Simulation summary

Formula; Symmetry; Case; Method; Remark; Result; expt.
InMg2SbO6; #146; at 300 kelvin; DFT-r2SCAN; -; "κ_ph ∥ a 11 W/m·K; lattice contribution to the b-axis thermal conductivity 11 W/m·K; LTC along the c-axis 12 W/m·K"; -
Gd3Si5/Si(111) interface, with segregated As; -; -; r2SCAN with HSE06 band edges; "this method failed its lab check; 4f levels left out"; "n-type Schottky barrier height 0.19 eV; p-type Schottky barrier height 0.93 eV"; -
Sc2Hg2O; Fd-3m; (211) surface; r2SCAN+rVV10; -; workfunction 3.3 eV; -
ThP(100) [Fm-3m] on top of Fe3Al(100) [Fm-3m]; -; -; r2SCAN+rVV10; -; "ideal work of separation 2.70 J m-2; shortest interatomic distance across the interface 2.39 Å; contact potential difference Φ(ThP) − Φ(Fe3Al) -1.10 eV"; -
PtNi5; #65; -; DFT-PBEsol; -; "Drude plasma energy ħω_p in the majority-spin channel 4.3 eV; N(E_F) for majority spin 0.18 per eV per atom; λ_ep for majority-spin carriers 0.076; spin-resolved λ_tr for the majority channel 0.07; minority-spin plasma energy 4.1 eV; density of states at the Fermi energy in the minority spin channel 1.45 per eV per atom"; -
GaBaC3; #191; spin-orbit: if heavy; phonons alone in r2SCAN, at 300 K; -; "resistivity due to electron-phonon scattering at 300 K 29.70 μΩ-cm; electronic mean free path ℓ at T = 300 K from r²SCAN, with any spin–orbit coupling correction included 8.8 nm"; -
AlMn; #123; at 5 GPa; MACE-MPA-0 (machine-learned potential); -; mean atomic volume 13 Å³ per atom; -
wolframite-type NbScO4; #13; point defect v_O, 4g (0.28, 0.39, 0.06), in the defect's most favourable growth limit; r2SCAN with HSE06 band edges; further charges may be stable; "defect formation energy of the +2 charge state for E_F at the valence band edge -5.32 eV; defect formation energy of the +1 charge state for E_F at the valence band edge -1.74 eV; defect formation energy of the 0 charge state for E_F at the valence band edge 2.11 eV"; -
Cu2AgPSe4; #121; -; DFT-r2SCAN; -; "theoretical density 5.55 g/cc; decomposition energy ΔE_d (compound minus competing phases) 0 meV per atom; cohesive energy 3.21 eV/atom"; -
ZrB; #166; -; DFT-r2SCAN; -; mean atomic volume 14 Å³ per atom; -
HfNi; P4/nmm; -; RPA@r2SCAN; -; enthalpy of formation -0.3 eV/atom; HfNi (Cmcm): formation enthalpy = -96.6 kJ/mol (298 K, direct synthesis calorimetry)
NpSrLiO5; #15; -; DFT-r2SCAN; -; "density-of-states mass of conduction electrons 48 m_e; effective DOS N_c (T = 300 K) 8.3e+21 cm⁻³; energy separation between the two lowest conduction bands 0.00 eV; hole effective mass 2.4 m_e; m_dh* 2.6 m_e; N_V (300 K) 1.1e+20 cm⁻³"; -
K3Bi2MnSe6; C2/m; -; r2SCAN+rVV10; -; mean atomic volume 28 Å³ per atom; -
TiZnN2; #122; -; DFT-r2SCAN; -; "density-of-states mass of conduction electrons 0.74 m_e; effective DOS N_c (T = 300 K) 1.6e+19 cm⁻³; energy separation between the two lowest conduction bands 1.29 eV; hole effective mass 1.1 m_e; m_dh* 2.7 m_e; N_V (300 K) 1.1e+20 cm⁻³"; -
Pb4Si3C; P3m1; -; DFT-PBEsol; -; enthalpy of formation 0.8 eV/atom; -
MgTe; R3m; -; PBE0-1/3; -; "elastic stiffness constant C33 62.74 GPa; elastic stiffness constant C44 11.82 GPa; Poisson's ratio ν_H in the Hill approximation 0.342; longitudinal sound velocity v_l (polycrystalline) 3.868 km s⁻¹; isotropic aggregate V_S 1.896 km s⁻¹; Debye characteristic temperature from elastic data 196.6 K"; -
HfMn2Ba3O9; #194; -; r2SCAN+U; -; computed band-gap energy 2.8 eV; -
Cu3Zr5; #123; point defect O_i^×, supercell size: 32 atoms; DFT-r2SCAN; -; greatest distance moved by any host atom 0.292 Å; -
Mo(110) on MgAl2O4(001); -; -; r2SCAN+rVV10; -; metal–substrate distance 2.32 Å; -
BaYCuTe3; Cmcm; Mg on Y's site; DFT-HSE06; -; "acceptor ionization energy (0/−) 0.02 eV; (0/−) level's depth below the conduction band minimum 1.14 eV"; -
film of crystalline AlMo on a-ZrO2, with 2 O/nm² at the interface; -; -; DFT-r2SCAN; a learned potential made the glass; "work function of the separated electrode 4.660 eV; unrelaxed work of separation 2.842 J m-2"; -
Cu2HgSiTe3S; Cm; temperature: 300; DFT-HSE06; -; HSE06 lattice thermal conductivity κ_lat in the c direction at 300 K from the phonon Boltzmann equation 0.93 W/m·K; -
V2Zr4C3; #157; same cell size and shape as Nb4V2C3; DFT-r2SCAN; -; computed band-gap energy 0.0 eV; -
CeSe2Cl2; C2/m; -; r2SCAN+rVV10; -; mean energy of the filled chlorine 3p states measured from the valence band edge -3.28 eV; -